r2SCAN+rVV10 predicts that NaBeF3 (R-3c, no. 167) has a static relative permittivity of 5.
r2SCAN+rVV10 gives K2BeF4 (Pnma, no. 62) a static relative permittivity of 6.
r2SCAN+D3(BJ) gives ordered Cd0.5Zn0.5SnO2 (Pmm2, no. 25) (3 GPa) a calculated energy band gap of 0.0 eV.
r2SCAN+rVV10 predicts that Cs2CaHgBr6 (Fm-3m, no. 225) has an enthalpy of formation of -1.7 eV per atom.
EAM (force field) predicts that CoPtAuCu (Pmm2) has a VRH shear modulus G of 52.60 GPa, a Hill-averaged Young's modulus of 144.2 GPa, a Poisson's ratio (Voigt–Reuss–Hill average) of 0.371, a polycrystalline longitudinal sound velocity of 4.021 km/s, a shear sound speed (polycrystalline) of 1.819 km/s and a Debye characteristic temperature from elastic data of 256.9 K.
PBEsol predicts that AuGa (Pnma, no. 62) has an isochoric thermal pressure coefficient γ_V at 300 K calculated with PBEsol of 5.41 MPa/K.
r2SCAN gives rock-salt ScAs (Fm-3m) an average volume per atom of 21 Å³ per atom. Experimentally, it has a volume of 20.39 Å³/atom (diffraction).
PBEsol gives MgCuAl2 (Cmcm, no. 63) an average volume per atom of 16 Å³ per atom. In the lab, it shows a volume of 16.55 Å³/atom (diffraction).